compound; space group; expt.; functional; remark; energy of formation [eV per atom]
zircon-type DyAsO4; -; -; r2SCAN; -; -2.6
cubic Ca4Al6O12(SO4); -; Ca4Al6O12(SO4) (mainly orthorhombic ye'elimite with minor cubic polymorph, Pcc2): formation enthalpy -8524 kJ/mol (powder, 298.15 K); r2SCAN; -; -3.1
LaAuGa3 intermetallic; I-4m2, tetragonal; -; r2SCAN; -; -0.7
Cs2AgF4 (cesium silver fluoride); Cmce, orthorhombic; -; HSEsol; -; -2.2
Tl2CrS3; C2/c; -; r2SCAN+rVV10; -; -0.6
Ti2MnPdPt2Al2; P-4m2, tetragonal; -; r2SCAN; -; -0.8
Mo2AlC MAX phase; P63/mmc, hexagonal; -; LDA; doubtful: it includes the strain energy of another functional's geometry; -0.2
Zr2PdSi2 (zirconium palladium silicide); Immm, orthorhombic; -; AM05; -; -1.0